Computed values

Compound; Space group; Case; Functional; Remark; Result; measured
Sr2BeSb2; Cmc21; -; DFT (PBEsol); -; elastic Debye temperature 214.1 K; -
Ag2HgGeS3Te; Cm; (001) plane strained biaxially by +3%; DFT (PBEsol); without LO-TO splitting; highest zone-center phonon 345 cm-1; -
Mn2AsTe; P-6m2; -; DFT (r2SCAN); -; formation energy -0.4 eV/atom; -
alpha-cristobalite silicon(IV) oxide; -; (001) plane strained biaxially by +0.5%; MACE-MPA-0 (machine-learned potential); -; volume 16 Å³/atom; unstrained SiO2 (P41212): volume = 14.27 Å³/atom (296 K, diffraction)
NbW2Mo9; Immm; +1.5% biaxial strain in the (010) plane, other dimensions held; DFT (PBEsol); -; lowest optical phonon at the zone centre (negative if imaginary) 131.0 cm⁻¹; -
MgZn7Pd2O10; Pmm2; -; DFT (r2SCAN); -; magnetic moment 0.0 μB/atom; -
InGaSSe; C2/m; As(S), 1/6 substitution; HSE06+D3(BJ); doubtful; "net spin moment of the cell 0.500 μB; largest spin moment on one atom 0.157 μB"; -
CsTlMoBr6; P-31c; -; r²SCAN+U+rVV10; -; "other spins edge below the valence band top 0.77 eV; other spins edge above the conduction band bottom 2.74 eV"; -